DFT results

Calculations on TaAs(001) (I41md)/MgPd(110) (Pm-3m) with r2SCAN+rVV10 yield a shortest film–substrate distance of 2.58 angstrom.
With r²SCAN, we obtain for ZrPt2Zn3 [P6/mmm] a zirconium electric field gradient (Vzz) of 17.0 ×10²¹ V/m², a ηQ(Zr) of 0.00, a magnitude of CQ(Zr) of 72.3 MHz, a highest pure quadrupole resonance frequency of zirconium of 21.7 MHz, a zinc electric field gradient (Vzz) of 7.38 ×10²¹ V/m² and a ηQ(Zn) of 0.74.
Calculations on a N-on-Te substitution (NTe) in MgCd2Te3 [Cc] (4a site at x = 0.38, y = 0.42, z = 0.13, growth conditions giving the lowest defect formation energy) with r2SCAN+rVV10 with HSE06 band edges yield a ΔHf (EF = E_VBM + Eg/2) of 2.13 eV.
Measurements on Pb5S2I6 (C2/m) find a = 14.338, b = 4.437, c = 14.552 Å (single crystal, single-crystal X-ray diffraction, on the paper's own axes). With PBE, we obtain for Pb5S2I6 [C2/m] a unit-cell parameter a of 15.073 angstrom, a lattice constant b of 4.510 angstrom, a c of 15.103 angstrom and an angle β between lattice vectors a and c of 98.88 °.
Calculations on Sc5Zn2Ga5 [Immm] with r²SCAN yield a zinc electric field gradient (Vzz) of 2.79 ×10²¹ V/m², a ηQ(Zn) of 0.27, a magnitude of CQ(Zn) of 8.23 MHz and a highest pure quadrupole resonance frequency of zinc of 2.43 MHz.
With r²SCAN, we obtain for the 121Sb Mössbauer effect in Ni2SnSb [P-6m2] an isomer shift (IS) at the Sb site relative to InSb of 0.88 mm/s, an eQV_zz(Sb) of -3.79 mm/s, an antimony electric field gradient (Vzz) of 8.65 ×10²¹ V/m² and a ηQ(Sb) of 0.00.
With r²SCAN, we obtain for a 3R-AgRhO2(10-11) slab (terminated by half a plane of Ag over O) an E_vac − EF of 5.39 eV.
Calculations on Rb3Tm2Cu4Br13 [Pn-3] with r2SCAN+rVV10 shifted to the HSE06 gap (remark: 4f levels left out) yield a long-wavelength refractive index of 1.88, a high-frequency relative permittivity of 3.53, a n(589 nm) of 1.93, an Abbe's number of 24, a direct absorption onset at α = 1 μm⁻¹ of 3.79 eV and a computed excess of the optical onset over the energy gap of 0.04 eV.
Calculations on SrAu2F8 [Pnnm] with r²SCAN yield an electron occupation of the 5d subshell per gold atom of 8.6, an occupied Au 5d band center relative to the valence band maximum of -2.49 eV, an electron occupation of the 2p subshell per fluorine atom of 5.6 and an occupied F 2p band center relative to the valence band maximum of -2.56 eV.
With r²SCAN, we obtain for Ca2Mg2PAsI2 [P2/m] a mh* (harmonic average over directions) of 0.453 m_e, an isotropic shear modulus μ (Hill approximation) of 24.20 GPa, a polycrystalline Young's modulus (Hill) of 59.27 GPa, an ω_max(Γ) of the simulation cell of 333.8 1/cm, a Poisson's ratio (Voigt–Reuss–Hill average) of 0.225 and a longitudinal wave speed cL in a polycrystal of 4.350 km/s.
Calculations on MgCo2Zn3Sn2 [P3m1] with MACE-MPA-0 (machine-learned potential) yield a formation energy of -0.04 eV per atom.
With r²SCAN, we obtain for SrMnPtO6 [P312] a volume per atom of 13.3 Å3/atom.
Calculations on amorphous Hf52Ba32Al16 oxide with r2SCAN+rVV10 (remark: a learned potential made the glass) yield a Cahill-Pohl minimum thermal conductivity at 300 K of 0.72 W m⁻¹ K⁻¹, a high-temperature limit of the Cahill-Pohl minimum thermal conductivity of 0.78 W m⁻¹ K⁻¹, a longitudinal sound velocity vl of 4.19 km/s and a transverse speed of sound of 2.23 km/s.
With r²SCAN, we obtain for Na3Li5MnO6 [Cmc21] a net magnetic moment μ of 0.20 μ_B/atom.
Calculations on RaNb5O8 [P4/m] with r²SCAN yield a T_vis of a 10 nm film of 40 %, an energy width ΔE of the hyperbolic window of 0.00 eV and a mean imaginary part of the interband dielectric function from 800 to 2500 nm of 4.2.
With HSE06, we obtain for CdZn2S2Se [C222] a computed lowest direct bandgap of 1.843 eV.